1. LiPSe2 [Cc], +2.4% biaxial strain in the (100) plane, other dimensions held: GW (G₀W₀@PBE) computed band gap E_g 1.92 eV
2. KCl·H2O [Pmma]: DFT-HSE06 computed band gap E_g 6.52 eV
3. rhombohedral PbZrO3 [R3m]: DFT-HSE06 computed band gap E_g 4.09 eV
4. zinc-blende CdTe [F-43m], +2.4% uniaxial strain along [110]: PBE+D4 computed band gap E_g 0.64 eV; vs observed: unstrained CdTe (F-43m): band gap 1.45 eV (298 K)
5. MgGeN2 [R-3m], +1.6% uniaxial strain along [0001]: DFT-r2SCAN computed band gap E_g 2.87 eV; vs observed: MgGeN2 (Pna21): band gap 4.28 eV (film, optical transmittance)
6. Ga2S2Te [I41md]: HSE06@PBE computed band gap E_g 2.86 eV
7. La4O4TeSe [P4/mmm]: DFT-r2SCAN computed band gap E_g 2.42 eV
8. fluorite-type SrCl2 [Fm-3m]: HSE06@PBE computed band gap E_g 6.70 eV; vs observed: band gap 7.5 eV
9. Na2PdH3 [P4/mmm]: DFT-HSE06 computed band gap E_g 1.07 eV
10. Mo [Im-3m]: DFT (LDA) computed band gap E_g 0.00 eV; vs observed: band gap 0 eV (a metal, no gap)
11. AsP3 [R3m]: HSEsol computed band gap E_g 3.21 eV
12. ScN, (001) film, about 14 Å thick, with In for the outermost Sc: WC computed band gap E_g 0.18 eV
13. Hg3TeS2 [Imm2]: DFT-HSE06 computed band gap E_g 0.00 eV
14. WMo2Se6 [P-62m]: DD-r2SCANH with spin-orbit coupling computed band gap E_g 1.68 eV
15. MgFe2SnS6 [P-3m1]: DFT-HSE06 computed band gap E_g 1.36 eV
16. HgF2·2H2O [C2/m]: DFT-HSE06 computed band gap E_g 4.33 eV